Q: What does r2SCAN with HSE06 band edges give for Mg$_{Ga}$ in Sr$_2$GaTaO$_6$ [I4/m]?
A: The emission width at 300 K (electron capture at charge 0) is 0.67 eV.

Task: estimate the r2SCAN result for Na3SnSiO4(BO3) [P21/m].
Answer: energy of formation -2.36 eV per atom

Q: What does r2SCAN give for MnFe$_4$Ru [F$\bar{4}$3m]?
A: The energy of formation is 0.11 eV per atom.

Q: What does r2SCAN+rVV10 give for double hexagonal close-packed FeH?
A: The computed band gap is 0.00 eV.

Task: estimate the r2SCAN+rVV10 result for NaSrInAs$_2$ [C2/m].
Answer: energy above hull 65 meV/atom, cohesive energy 3.18 eV/atom and density 4.34 g/cm³

Task: estimate the r2SCAN+rVV10 result for Pr8O7Br8 [P-4m2].
Answer: bulk modulus 59 GPa

Q: What does r2SCAN give for B2 NiSi [Pm-3m]?
A: The shear modulus is 27.8 GPa, the Young's modulus is 79.8 GPa, the Poisson ratio is 0.43, the density is 6.57 g/cm³, the hydrostatic bulk modulus is 201 GPa and the universal anisotropy index is 8.9.
Experimentally, NiSi (Pnma) has a Young's modulus of 132 GPa (average in polycrystalline thin film) and a bulk modulus of 165 GPa (powder, 300 K, synchrotron X-ray diffraction in a diamond anvil cell). Experimentally, NiSi (orthorhombic, Pnma) has a density of 5.92 g/cm³ (theoretical density).

Task: estimate the r2SCAN result for NaW2O5(AsO4) [P212121].
Answer: hole mass (along a) 1.9 m_e, hole mass (along c) 16 m_e and hole mass (along b) 47 m_e